| compound | symmetry | system | experimental value | functional | volume [Å³/atom] |
|---|---|---|---|---|---|
| Li2LaAs | Cmcm | - | - | DFT-r2SCAN | 27.4 |
| L10 AuCu | P4/mmm | - | volume 14.39 Å³/atom (diffraction) | EAM (force field) | 14.4 |
| hexagonal Cs₂Nb₃Sn₅I | P-6m2 | - | - | DFT-r2SCAN | 37.5 |
| tetragonal K₂MgGeS₄ | I-42m | - | - | r²SCAN+rVV10 | 23.3 |
| rhombohedral La₂ScAlO₆ | R-3 | - | - | DFT-r2SCAN | 12.1 |
| B2 ScCu | Pm-3m | - | volume 17.26 Å³/atom (diffraction) | AM05 | 16.4 |
| orthorhombic Cs₂AgGeCl₅ | Ima2 | - | - | DFT-r2SCAN | 33.9 |
| zinc-blende beryllium selenide | - | 12 GPa | - | DFT-PBE | 15.3 |